When Ca4Ir8P7 (P21/m) is measured, the volume is 16.81 Å³/atom (diffraction). r²SCAN gives Ca<sub>4</sub>Ir<sub>8</sub>P<sub>7</sub> in P2<sub>1</sub>/m, no. 11 a volume of 17 Å³ per atom.
r²SCAN gives MgGa2Bi in P4/mmm an electrons per atom (filled shells, Bi 6p) of 3.6 and a band centre from the Fermi level (filled shells, Bi 6p) of -3.11 eV.
r2SCAN+rVV10 gives amorphous In<sub>2</sub>O<sub>3</sub>-Ga<sub>2</sub>O<sub>3</sub>-HfO<sub>2</sub> (molar ratio 71.6:11.9:16.5) (remark: a learned potential made the glass) an electronic dielectric constant of 4.33 and a static dielectric constant of 15.6.
r2SCAN+rVV10 predicts that the 121Sb Mössbauer parameters of LiCeSb<sub>2</sub> in P4/nmm, no. 129 has a mean isomer shift against InSb of 0.20 mm/s.
r²SCAN gives PrMgSn in I4/mmm, no. 139 a unscreened plasma energy of free electrons of 2.85 eV, a least unscreened plasma energy over polarisations of 2.05 eV, a lowest plasmon of 12.89 eV, a sunlight absorbed by an opaque piece of 52 %, a daylight through a 10 nm film of 30 % and a width of hyperbolic range of 0.00 eV.
r2SCAN+rVV10 predicts that Tl3IrCl6 in P21/c has an energy above hull of 33 meV/atom, a cohesive energy of 3.29 eV/atom, a density of 6.18 g/cm³ and a formation energy with spin-orbit coupling of -0.987 eV/atom.
r²SCAN gives NiCu<sub>3</sub>Au<sub>2</sub> in Cmmm, no. 65 a plasma frequency of 5.90 eV, a rms Fermi velocity of 7.45 ×10⁵ m/s, a resistivity times mean free path of 10.9 ×10⁻¹⁶ Ω m², a lowest plasma frequency of 5.47 eV, a highest plasma frequency of 6.39 eV and a resistivity times mean free path along best axis of 9.74 ×10⁻¹⁶ Ω m².
r2SCAN with HSE06's shift gives amorphous Nb<sub>2</sub>O<sub>5</sub>-TiO<sub>2</sub>-HfO<sub>2</sub> (molar ratio 24.2:42.2:33.5) (remark: a learned potential made the glass) a theoretical Tauc gap of 4.119 eV and a refractive index at 633 nm of 2.225.
r²SCAN gives the (10-11) surface of PuS in R-3m (ending in half a plane of S over Pu) a moment within spheres of topmost atoms (Pu) of 4.90 μB.
HSE gives Fe<sub>2</sub>GeO<sub>5</sub> in P-1, no. 2 a net moment of 0.0 μB per atom.
r2SCAN shifted to the HSE06 gap predicts that CaTi<sub>2</sub>O<sub>5</sub> in C2, no. 5 has an onset of direct absorption at 1 per μm of 4.44 eV, a theoretical onset above band gap of 0.83 eV, an onset of direct absorption at 10 per μm of 4.77 eV, a direct absorption at 589 nm of 0.00 per μm and an efficiency of an ideal solar cell 0.5 μm thick by direct absorption of 0.0 %.
HSEsol gives Al2BAs3 in P3m1 (+0.5% uniaxial strain along [0001]) a theoretical smallest direct gap of 1.181 eV.
r²SCAN gives RbBa<sub>2</sub>ReO<sub>6</sub> in P2<sub>1</sub>/c, no. 14 a theoretical least direct gap of 2.44 eV.
r²SCAN gives Ta2Nb2Rh in I4/mmm a quadrupole coupling size (Nb) of 33.8 MHz, a highest NQR line (Nb) of 5.63 MHz, a field gradient Vzz (Rh) of -11.4 ×10²¹ V/m² and a field gradient's asymmetry (Rh) of 0.00.
r²SCAN predicts that NiIn<sub>2</sub> in Fddd, no. 70 has an energy of formation of -0.2 eV per atom.
r2SCAN + spin-orbit coupling gives CuGaTeSe in I2<sub>1</sub>2<sub>1</sub>2<sub>1</sub>, no. 24 (remark: The undoped crystal's own electrons and holes change the coefficient by 10 μV/K or more up to 10¹⁸ per cm³ at 600 K and up to 10¹⁹ at 900 K, and the second set's often at heavier doping and lower temperature too. Those values, of which some even have their sign reversed, hang on the gap, and on giving electrons and holes the same relaxation time. r2SCAN usually makes a gap too narrow. HSE06 gives these bands a gap of 1.09 eV) a undoped conductivity over relaxation time (c, 300 K) of 0.00012 ×10¹⁸ per Ω m s, a undoped conductivity over relaxation time (c, 600 K) of 0.032 ×10¹⁸ per Ω m s and a undoped conductivity over relaxation time (c, 900 K) of 0.26 ×10¹⁸ per Ω m s.
r2SCAN+rVV10 with HSE06 band edges predicts that SiS<sub>2</sub>(010) (Ibam)/InGa<sub>3</sub>N<sub>4</sub>(010) (Cm) [wurtzite (11-20)] has a valence offset (film less substrate) of -1.58 eV and a conduction offset (film less substrate) of 0.113 eV.
r2SCAN shifted to the HSE06 gap gives RbLiZnH<sub>4</sub> in P2<sub>1</sub>/m, no. 11 an onset of direct absorption at 1 per μm of 5.40 eV, a theoretical onset above band gap of 0.14 eV, an onset of direct absorption at 10 per μm of 5.72 eV, a direct absorption at 589 nm of 0.00 per μm and an efficiency of an ideal solar cell 0.5 μm thick by direct absorption of 0.0 %.
r2SCAN+U gives MgFeGeO<sub>4</sub> in Imma, no. 74 a field gradient Vzz (Mg) of 0.95 ×10²¹ V/m², a field gradient's asymmetry (Mg) of 0.15, a quadrupole coupling size (Mg) of 4.55 MHz, a highest NQR line (Mg) of 1.36 MHz, a field gradient Vzz (Fe) of -17.0 ×10²¹ V/m² and a field gradient's asymmetry (Fe) of 0.44.
r2SCAN shifted to the HSE06 gap gives TlOsTaO<sub>6</sub> in Cm, no. 8 a refractive index at 589 nm (at 51° from c) of 1.85, a refractive index at 589 nm (at 31° from a) of 2.47 and a refractive index at 589 nm (along b) of 2.47.
r²SCAN predicts that Sc<sub>3</sub>InO in Cmcm, no. 63 has a mean Bader charge (Sc) of 1.22 e, a mean Bader charge (In) of -2.08 e and a mean Bader charge (O) of -1.58 e.
r2SCAN+rVV10 predicts that CsTiSe<sub>2</sub>S in P-1, no. 2 has an energy above hull of 4 meV/atom, a cohesive energy of 4.22 eV/atom and a density of 4.08 g/cm³.
r²SCAN gives La3CuGeS7 in P63 (remark: signs depend on the cell's orientation) a piezoelectric strain coefficient (d14) of -1.1 pC/N, a piezoelectric strain coefficient (d15) of -5.6 pC/N, a piezoelectric strain coefficient (d31) of -7.1 pC/N and a piezoelectric strain coefficient (d33) of 14.1 pC/N.
r2SCAN with HSE06 band edges predicts that Er at the Zr position (Er<sub>Zr</sub>) in Zr<sub>3</sub>SiO<sub>8</sub> in I-42m, no. 121 (at (0, 0, 0), Wyckoff 2a) (remark: 4f levels left out) has a transition level above valence band (0/-1) of 0.72 eV and a transition level below conduction band (0/-1) of 4.93 eV.